compound	space group	functional	volume in a learned potential, at its own relaxed structure [Å³ per atom]	formation energy in a learned potential, at its own relaxed structures [eV per atom]	energy above rivals in a learned potential, at its own relaxed structures [meV per atom]	experiment
Bi2PdO4	P21/c, #14	the learned potential PET-MAD, at its own relaxed structure and not DFT's	15.30	-1.088	5	Bi2PdO4 (I4cm): volume 15.69 Å³/atom (diffraction)
Sr2RhSe3F	P-3, #147	the learned potential PET-MAD, at its own relaxed structure and not DFT's	23.70	-1.879	245	-